Calculated properties

Experimentally, KO3S2 (Cc) has a density of 2.296 g/cm³.
Task: estimate the r2SCAN meta-GGA result for KO$_3$S$_2$ (Cc).
Answer: energy above the convex hull 39 meV/atom, cohesive energy 4.01 eV/atom and D$_{calc}$ 2.28 g/cm^3

Experiment gives Co (Fm-3m) a volume of 11.13 Å³/atom (diffraction).
Q: What does DFT (PBEsol) give for beta-Co?
A: The average volume per atom is 10.4 A^3/atom.

Q: What does MACE-MPA-0 (machine-learned potential) give for Ru$_2$Si$_3$ (I4/mmm)?
A: The frequency of the lowest Γ-point optical mode (negative values denote imaginary frequencies) is 108.0 cm^-1.

Task: estimate the r2SCAN meta-GGA result for Ga$_3$Rh$_4$Si (I4/mmm).
Answer: 400–700 nm absorption cross section per volume of a sphere in water in the small-particle limit 16 μm²/μm³ and 700–1350 nm absorption cross section per volume of a sphere in water in the small-particle limit 6.4 μm²/μm³